* K2TiSi3O9 (#146): r2SCAN mean atomic volume 14 Å^3/atom [experiment: volume 14.32 Å³/atom (diffraction)]
* gamma-MnSe: HSE06 computed direct gap E$_g$^dir 3.32 eV [experiment: MnSe (P63mc): band gap 3.5 eV (nanostructure, optical gap)]
* PtFe$_3$ (Fm-3m): r2SCAN mean atomic volume 13 Å^3/atom [experiment: PtFe3 (Pm-3m): volume 12.97 Å³/atom (diffraction)]
* ScGaInP$_3$ (P6$_3$mc), keeping the InGaAlP$_3$ lattice: r2SCAN (remark: without LO-TO splitting) ω$_{max}$(Γ) 429 1/cm
* In$_4$MgLi$_3$ (P-4m2): LDA density of states within about 0.2 eV of the Fermi energy 0.383 states/eV per atom
* YWO4 (Cmmm), +1.5% biaxial strain in the (010) plane: PBEsol computed E$_g$ 0.0 eV
* VNbSi$_2$As$_2$ (P4mm): r2SCAN density of electronic states at ε$_F$ 0.19 per eV per atom
* Al$_4$IrYGe$_2$ (R-3m): r2SCAN 4d orbital population per Y atom (occupied states) 2.0, yttrium 4d band centre (filled states only, Fermi level at zero) -2.69 eV, 5d orbital population per Ir atom (occupied states) 8.3, iridium 5d band centre (filled states only, Fermi level at zero) -3.28 eV, 3p orbital population per Al atom (occupied states) 1.9, aluminum 3p band centre (filled states only, Fermi level at zero) -4.11 eV
* SbSiSe$_3$ (R-3): r2SCAN+rVV10 mean on-site interatomic force constant (IFC) for Sb 85 N/m, mean on-site interatomic force constant (IFC) for Si 246 N/m, mean on-site interatomic force constant (IFC) for Se 102 N/m
* Mn$_{0.25}$Fe$_{0.75}$SiO$_3$ (P2$_1$/c), random solid solution: r2SCAN+U mixing energy 1.2 meV atom⁻¹, enthalpic interaction parameter 0.033 eV per shared site, mass density 3.92 g/cc, volume expansion relative to Vegard's rule 0.0 %
* V$_5$TiC$_6$ (C2/m): r2SCAN C$_{11}$ 600 GPa, C$_{12}$ 159 GPa, C$_{13}$ 174 GPa, C$_{22}$ 600 GPa, C$_{23}$ 176 GPa, C$_{33}$ 585 GPa
* La$_4$SrTe$_5$ (I4/m), spin-orbit: if heavy: the Boltzmann equation for a metal (r2SCAN, scaled by Ziman's formula, with PBEsol's spin-orbit correction) ρ$_{ph}$(77 K) from Ziman's formula (r2SCAN, with any SOC correction) 7.59 μΩ cm